Computed values

Task: estimate the HSE06 result for HgAuF5 (#2).
Answer: theoretical band gap Eg 3.27 eV

Task: estimate the r²SCAN result for palmierite-type Ba3Nb2O8 (R-3m).
Answer: theoretical band gap Eg 5.27 eV

Q: What does r2SCAN+rVV10 give for NaLiZnBr4 (#7)?
A: The theoretical band gap Eg is 4.45 eV.

Experimentally, unstrained CdSe (hexagonal, P63mc) has a band gap of 1.7 eV.
Q: What does HSE06@PBE give for wurtzite CdSe (P63mc) (-2% biaxial strain in the (0001) plane)?
A: The theoretical band gap Eg is 1.41 eV.

Q: What does HSE06 give for BiAuF6 (#15)?
A: The theoretical band gap Eg is 3.49 eV.

Q: What does r²SCAN give for HfTa2C3 (#164)?
A: The theoretical band gap Eg is 0.00 eV.

Task: estimate the HSE06 result for TlGaF6 (R-3).
Answer: theoretical band gap Eg 4.75 eV

Q: What does HSE06 give for GaAlPSb (#25) (-3.6% strain applied along the [010] axis)?
A: The theoretical band gap Eg is 0.63 eV.

Q: What does r²SCAN give for RhAl (#194)?
A: The theoretical band gap Eg is 0.00 eV.

Q: What does GGA-PBE give for Ta4Co (#198)?
A: The theoretical band gap Eg is 0.00 eV.

Q: What does BLYP give for spinel CuCr4FeS8?
A: The theoretical band gap Eg is 0.00 eV.

Q: What does HSE06 give for Ba2MgTeO6 (#225)?
A: The theoretical band gap Eg is 4.11 eV.

Experiment gives SrTe (Fm-3m) a smallest direct gap of 3.6 eV (optical spectroscopy).
Task: estimate the GW (G0W0@PBE) result for rock-salt SrTe (Fm-3m).
Answer: theoretical band gap Eg 2.71 eV

Q: What does TASK give for HgZnSeTe (#25)?
A: The theoretical band gap Eg is 0.84 eV.

Q: What does PW91 give for Li2TaOsO6 (#146)?
A: The theoretical band gap Eg is 0.00 eV.

Q: What does r²SCAN give for Th2Ru3Ir3B4 (#44)?
A: The theoretical band gap Eg is 0.00 eV.

Q: What does HSE06 give for K5Na3Pt4As8 (Amm2)?
A: The theoretical band gap Eg is 0.00 eV.

As measured, GeO2 (amorphous) has an optical gap of 5.6 eV (absorption edge, fused glass).
Q: What does HSE06@PBE give for alpha-cristobalite GeO2 (#92)?
A: The theoretical band gap Eg is 5.30 eV.

Q: What does r²SCAN give for TcP2O7 (I-42d)?
A: The theoretical band gap Eg is 1.19 eV.

Q: What does HSE06 give for Na5PrW4O16 (#10) (remark: 4f levels left out)?
A: The theoretical band gap Eg is 6.09 eV.

Q: What does r²SCAN give for CsLiCdTe2 (#119)?
A: The theoretical band gap Eg is 2.03 eV.

Task: estimate the PBE0@PBE result for GaAl3Sb4 (P-4m2).
Answer: theoretical band gap Eg 2.02 eV

Task: estimate the HSE06 result for BaHgTe2 (#141).
Answer: theoretical band gap Eg 1.76 eV

Q: What does r²SCAN give for Ce2Mg15Ni2 (#65)?
A: The theoretical band gap Eg is 0.00 eV.

Measurements on bulk HfO2 (phase not stated) find a band gap of 5.9 eV.
Q: What does HSE06@PBE give for the HfO2(1 0 0) surface (#137) (slab thickness = 3.6 Å)?
A: The theoretical band gap Eg is 5.59 eV.

Task: estimate the PBE0 result for CaAl2Si2O8 (P-3c1).
Answer: theoretical band gap Eg 7.39 eV

Q: What does HSE06 give for Cs2P2S6 (#71)?
A: The theoretical band gap Eg is 2.91 eV.

Task: estimate the HSE06 result for Hf5Sn2Te2Se10 (#6).
Answer: theoretical band gap Eg 1.01 eV

As measured, CdTe (F-43m) has a band gap of 1.5 eV (bulk).
Q: What does PBE0@PBE give for zinc-blende CdTe (#216)?
A: The theoretical band gap Eg is 2.19 eV.

Q: What does LDA give for Sr3MgO4 (#221)?
A: The theoretical band gap Eg is 2.06 eV.

As measured, NaO3Br (P213) has an optical gap of 4.85 eV (single crystal, fundamental absorption, indirect transitions, optical absorption).
Task: estimate the r²SCAN result for NaO3Br (R3m).
Answer: theoretical band gap Eg 3.88 eV

Task: estimate the HSE03 result for ZnSO4 (#216).
Answer: theoretical band gap Eg 6.21 eV